Within DFT (r2SCAN), Na5Sb2H (R3m) is found to have an atomic volume of 26.5 A^3/atom.

Within optB86b-vdW, LiTe3 (R-3m, rhombohedral) is found to have an atomic volume of 27.7 A^3/atom. When LiTe3 (P-3c1) is measured, the volume is 29.25 Å³/atom (diffraction).

Within r²SCAN+D4, C5H9N3S2 (P1, triclinic) is found to have an atomic volume of 11.3 A^3/atom.

Within PET-OMAD-S (machine-learned potential), sinoite (Si2N2O) (at 4 GPa) is found to have an atomic volume of 11.6 A^3/atom. Measurements on Si2N2O (Cmc21) at ambient pressure find a volume of 11.82 Å³/atom (diffraction).

Within DFT (r2SCAN), Ir6BeSn5B (P-62m) is found to have an atomic volume of 16.6 A^3/atom.

Within DFT (PBE), ScYN2 (R3m) is found to have an atomic volume of 16.4 A^3/atom.

Within DFT (r2SCAN), Sc2CuBe (Fm-3m, cubic) is found to have an atomic volume of 16.6 A^3/atom.

SrHgGa (P63/mmc, hexagonal) was studied in DFT (r2SCAN), where its atomic volume equals 26.7 A^3/atom.